{"formula": "beta-silver vanadium trioxide", "sg": "Cm", "case": "thulium-on-silver substitution, crystallographic site 2a located at 0.3, 0, 0.91", "xc": "r²SCAN with HSE06 band edges", "remark": "further charges may be stable", "emission FWHM at 300 K for hole capture in charge state +1 [eV]": 0.38}
{"formula": "HgCdOSe", "sg": "Pca2_1", "xc": "r²SCAN + spin-orbit coupling", "remark": "The undoped crystal's own electrons and holes change the coefficient by 10 μV/K or more up to 10²⁰ per cm³ at 300 K, up to 10²¹ at 600 K and up to 10²¹ at 900 K, and the second set's often at heavier doping and lower temperature too. Those values, of which some even have their sign reversed, hang on the overlap, and on giving electrons and holes the same relaxation time. r2SCAN can close a real gap. HSE06 gives these bands a gap of 0.16 eV", "intrinsic a-axis thermopower at 300 K [uV/K]": -34, "intrinsic a-axis thermopower at 600 K [uV/K]": -47, "intrinsic a-axis thermopower at 900 K [uV/K]": -56, "intrinsic Seebeck coefficient along the b axis at 300 K [uV/K]": -46, "intrinsic Seebeck coefficient along the b axis at 600 K [uV/K]": -63, "intrinsic Seebeck coefficient along the b axis at 900 K [uV/K]": -76}
{"formula": "Mg2Ni3IrSi4", "sg": "P-4m2", "xc": "r2SCAN", "L*": 81, "a*": -5, "CIELAB b* (+ yellow, − blue)": 1, "colour coordinate C* (CIELAB)": 5}
{"formula": "TiVMn", "sg": "Imma", "xc": "r2SCAN", "modulus of rigidity [GPa]": 71.5, "Young's modulus [GPa]": 176, "Poisson's ratio σ": 0.23, "theoretical density [g/cc]": 5.92, "B [GPa]": 109, "universal elastic anisotropy (AU)": 0.18}
{"formula": "CdInPS", "sg": "R3m", "xc": "r2SCAN", "modulus of rigidity [GPa]": 26, "Young's modulus [GPa]": 68}
{"formula": "PbFeO3", "sg": "Pm-3m", "xc": "HSE12", "near-Fermi-level density of states (DOS, window half-width ≈ 0.2 eV) [states/eV per atom]": 0.107, "spin polarization near the Fermi level [%]": 55.52, "maximum local spin moment [Bohr magnetons]": 3.765, "experiment": "PbFeO3 (charge-ordered orthorhombic perovskite superstructure, Cmcm): ordered moment 3.8 μB (for Fe, 2 K, neutron powder diffraction)"}
{"formula": "Zr5Sn3O", "sg": "P6_3/mcm", "xc": "r2SCAN", "imaginary dielectric function ε2 (interband only) at 0.5 eV": 51, "imaginary dielectric function ε2 (interband only) at 0.75 eV": 30, "imaginary dielectric function ε2 (interband only) at 1 eV": 21, "imaginary dielectric function ε2 (interband only) at 1.25 eV": 19, "imaginary dielectric function ε2 (interband only) at 1.5 eV": 18, "imaginary dielectric function ε2 (interband only) at 2 eV": 20}
{"formula": "BaFe2O(BO3)2", "sg": "R32", "xc": "r²SCAN+U", "largest on-site spin moment (sphere-integrated) [Bohr magnetons]": 3.68, "energy of the lowest competing magnetic order relative to the lowest altermagnetic order [meV per magnetic atom]": -7.7}
{"formula": "Cu2PbTe3", "sg": "Imm2", "xc": "HSE06", "near-Fermi-level density of states (DOS, window half-width ≈ 0.2 eV) [states/eV per atom]": 0.107}
{"formula": "Hf2PtAl3", "sg": "P6_3/mmc", "xc": "r2SCAN", "theoretical bandgap energy [eV]": 0.00}
{"formula": "Ba2NpTiO6", "sg": "Fm-3m", "xc": "r2SCAN", "magnitude of the Np spin magnetic moment with spin-orbit coupling [Bohr magnetons]": 2.38}
{"formula": "Ag3Co5", "sg": "Pmm2", "xc": "PBEsol", "near-Fermi-level density of states (DOS, window half-width ≈ 0.2 eV) [states/eV per atom]": 0.985, "spin polarization near the Fermi level [%]": -66.36, "maximum local spin moment [Bohr magnetons]": 1.728}
{"formula": "molybdomenite (lead(II) selenite)", "case": "V_Pb migration, ion charge: 2, path: the easiest", "xc": "r²SCAN on a learned potential's paths", "migration energy [eV]": 1.32}
{"formula": "CaY2SnC", "sg": "P4/mmm", "xc": "r2SCAN", "modulus of rigidity [GPa]": 64.4, "Young's modulus [GPa]": 150, "Poisson's ratio σ": 0.17, "theoretical density [g/cc]": 4.87, "B [GPa]": 74.7, "universal elastic anisotropy (AU)": 0.07}
{"formula": "CaPtAl3", "sg": "I4mm", "xc": "TPSS", "near-Fermi-level density of states (DOS, window half-width ≈ 0.2 eV) [states/eV per atom]": 0.421}
{"formula": "C3H3F3LiNO3S", "sg": "P2_1/c", "xc": "r²SCAN+rVV10", "effective mass of electrons at an angle of 7° to [10−1] [mₑ]": 7.3, "conduction-band effective mass along b [mₑ]": 14, "electron effective mass along a direction 23° from [100] [mₑ]": 15}
{"formula": "PdSnF6", "sg": "P-31c", "xc": "r²SCAN and HSE06", "electronic dielectric constant": 2.46, "ionic dielectric constant ε_ion": 2.94, "n": 1.57, "refractive index anisotropy (Δn)": 0.043, "normal-incidence reflectance below the band gap": 0.049, "high-frequency polarizability α∞ [Å³ per formula unit]": 8.59}
{"formula": "YHF2", "sg": "Pnma", "xc": "r2SCAN", "net magnetic moment μ [μB/atom]": 0.00}
{"formula": "CaCo2GeP", "sg": "I4mm", "xc": "r2SCAN", "largest on-site spin moment (sphere-integrated) [Bohr magnetons]": 0.64}
{"formula": "RbLiH2Br2Cl2", "sg": "C2", "case": "C2 ordered phase, 44% dissimilar pairs", "xc": "r2SCAN", "ΔEf [eV atom⁻¹]": -1.27}
{"formula": "CaMg14TiO16", "sg": "Pmmm", "xc": "r²SCAN+U", "energy above the ground-state hull [meV per atom]": 70, "theoretical density [g/cc]": 3.64}
{"formula": "CaSc2Se4", "sg": "Cmcm", "xc": "r2SCAN", "bulk modulus K [GPa]": 65}
{"formula": "TiGe2F8", "sg": "C2/m", "xc": "r²SCAN+U+rVV10", "remark": "elastically unstable", "elastic tensor component C11 [GPa]": 55.9, "elastic tensor component C12 [GPa]": 2.8, "elastic tensor component C13 [GPa]": 16.3, "elastic tensor component C22 [GPa]": 127, "elastic tensor component C23 [GPa]": 14.1, "elastic tensor component C33 [GPa]": 32.5}
{"formula": "Pu2Cl3F", "sg": "C2/m", "xc": "r²SCAN+U", "partial DOS of Pu 6d states at EF per eV and Pu atom": 0.044, "partial DOS of Pu 5f states at EF per eV and Pu atom": 2.07, "partial DOS of Cl 3p states at EF per eV and Cl atom": 0.026, "partial DOS of F 2p states at EF per eV and F atom": 0.017}
{"formula": "RbLuO2", "sg": "R-3m", "xc": "r2SCAN", "mean longitudinal optical phonon energy [meV]": 59}
{"formula": "Ba2Pt6InAl", "sg": "R-3m", "xc": "r2SCAN", "shortest Pt–Al distance [Å]": 2.46, "shortest Pt–In distance [Å]": 2.69, "shortest Ba–Pt distance [Å]": 3.25}
{"formula": "(100) CdBe4Te5 surface", "sg": "I-4m2", "case": "CdBe4Te5 termination above CdBe4Te5, from the bulk band edges", "xc": "HSE06", "surface electron affinity χ [eV]": 2.98}
{"formula": "Rh(SO4)F", "sg": "P-1", "case": "for T = 300 K", "xc": "r2SCAN", "lattice thermal conductivity κL in the a direction [W/mK]": 5.6, "κph ∥ b [W/mK]": 8.4, "κL,c [W/mK]": 6.2}
{"formula": "Fe6Al5", "sg": "C2/m", "xc": "r2SCAN", "resistivity–mean free path product along the worst axis [×10⁻¹⁶ Ω m²]": 22.1, "spin polarization of the current [%]": 76}
{"formula": "C14H10O4N2", "sg": "P-1", "xc": "r²SCAN+rVV10 shifted to the HSE06 gap", "index of refraction at 589 nm along a principal axis tilted 30° from a": 1.52, "principal refractive index at 589 nm (42° from b)": 1.94, "RI at 589 nm (24° from the c axis)": 2.56}
{"formula": "HfSiO4 (101) on top of CsICl2 (11-20)", "xc": "r²SCAN+rVV10", "separation work [J/m²]": 0.690, "shortest interfacial contact distance [Å]": 2.62, "interfacial dipole energy [eV]": 0.477}
{"formula": "Y2Br2F", "sg": "C2/m", "xc": "r²SCAN+rVV10 shifted to the HSE06 gap", "n∞": 2.74, "electronic dielectric constant": 7.53, "refractive index n (λ = 589 nm)": 2.00, "birefringence Δn at long wavelengths": 0.287, "589 nm birefringence": 0.973, "direct absorption onset at α = 1 μm⁻¹ [eV]": 1.20}